First-principles data

[DFT (r2SCAN)] Co3Ni in #11: electrons per atom (filled shells, Co 3d) = 7.8, band centre from the Fermi level (filled shells, Co 3d) = -2.76 eV, electrons per atom (filled shells, Ni 3d) = 8.8, band centre from the Fermi level (filled shells, Ni 3d) = -2.42 eV
[DFT-PBEsol] zinc-blende GaSb in F-43m, +1.5% biaxial strain in the (110) plane: lowest optical phonon at the zone centre (negative if imaginary) = 211.8 cm⁻¹, mean lattice thermal conductivity at 300 K = 29.93 W/(m K), mean lattice thermal conductivity at 300 K with a single isotope of each element = 30.65 W/(m K); vs measured: unstrained GaSb (F-43m): thermal conductivity 40 W/(m K) (300 K)